Calculated properties

r2SCAN+rVV10 gives BaHfSeS2 (space group P4/mmm) (remark: has imaginary modes; without LO-TO splitting) a top optical phonon of 333 cm⁻¹.

r²SCAN gives tetragonal TiSiC2 (space group P-4m2, No. 115) (+0.8% [100] uniaxial strain) (remark: without LO-TO splitting) a top optical phonon of 769 cm⁻¹.

HSE predicts that tetragonal BaLaAgO4 (space group I4mm, No. 107) (remark: without LO-TO splitting) has a top optical phonon of 679 cm⁻¹.

r²SCAN predicts that hexagonal W2GaC (space group P63/mmc, No. 194) (6 GPa) (remark: without LO-TO splitting) has a top optical phonon of 653 cm⁻¹.

WC gives wurtzite Si0.5Ge0.5 (remark: without LO-TO splitting) a top optical phonon of 407 cm⁻¹. Experimentally, Si0.5Ge0.5 (diamond-type random alloy, Fd-3m) has a highest zone-centre phonon of 490 cm⁻¹ (film, 300 K, Raman scattering).

LDA gives 2H-MoTe2 (space group P63/mmc) (+4.5% shear strain between [1-100] and [0001]) (remark: without LO-TO splitting) a top optical phonon of 296 cm⁻¹. When unstrained MoTe2 (P63/mmc) is measured, the highest zone-centre phonon is 290 cm⁻¹ (micro-Raman).

GGA-PBEsol predicts that trigonal Cs2PbCl6 (space group P-3m1, No. 164) (remark: without LO-TO splitting) has a top optical phonon of 260 cm⁻¹.

r²SCAN gives rhombohedral AgRuF6 (space group R-3, No. 148) (remark: without LO-TO splitting) a top optical phonon of 624 cm⁻¹.